## SnH3CCl3 (Pnma, 32 atoms per cell, 293 K, diffraction)
Experimental results
unit cell volume: 652.2 Å³, or 20.38 Å³ per atom